Simulation summary

Task: estimate the r2SCAN meta-GGA result for SrPdS2O (Cmcm).
Answer: lattice parameter a 5.152 Å, unit-cell edge length b 12.04 Å, c lattice constant 6.036 Å, crystallographic density Dx 4.864 g/cm^3 and mean nearest-neighbour (NN) spacing 2.240 Å

Q: What does HSE06+D3 give for C4H4N8O2 (P21/c, no. 14)?
A: The lattice parameter a is 7.695 Å, the unit-cell edge length b is 6.329 Å, the c lattice constant is 7.785 Å, the crystallographic density Dx is 1.787 g/cm^3, the mean nearest-neighbour (NN) spacing is 1.167 Å and the β (conventional cell) is 106.0 degrees.
As measured, C4H4N8O2 (P21/c) has a = 7.581, b = 6.325, c = 7.891 Å (single crystal, 153 K, single-crystal X-ray diffraction, on the paper's own axes).

Task: estimate the HSE06 hybrid DFT result for Se substituting for Te in Sr2PdTeO6 (C2/m) (25% Se).
Answer: lattice parameter a 10.70 Å, unit-cell edge length b 5.345 Å, c lattice constant 5.058 Å, average distance from the dopant site to its 6 nearest neighbors 1.818 Å and change in cell volume per atom -1.784 %

Q: What does AM05 give for D03 trimanganese silicide?
A: The lattice parameter a is 5.540 Å.
Experimentally, it has a = 5.728 Å (DO3, powder, X-ray diffraction).

Task: estimate the r2SCAN meta-GGA result for PdPbF6 (R-3, no. 148) (biaxially strained by -1% in the (0001) plane) (remark: doubtful: two programs disagree under PBEsol).
Answer: lattice parameter a 5.256 Å and c lattice constant 15.30 Å

Q: What does r2SCAN meta-GGA give for Sc4PAs3 (Cmmm, no. 65) ([010] axis strained uniaxially by -1.5%)?
A: The lattice parameter a is 7.709 Å, the unit-cell edge length b is 10.71 Å, the c lattice constant is 3.849 Å, the crystallographic density Dx is 4.551 g/cm^3, the mean nearest-neighbour (NN) spacing is 2.671 Å and the minimum first-shell coordination distance d_min of As is 2.678 Å.

Task: estimate the B3LYP result for Ruddlesden-Popper Ba3Zr2S7 (P42/mnm, no. 136).
Answer: lattice parameter a 7.214 Å and c lattice constant 25.670 Å
Measurements on it find a = 7.079, c = 25.437 Å (n=2 Ruddlesden-Popper, with octahedral rotation, single crystal, single-crystal X-ray diffraction).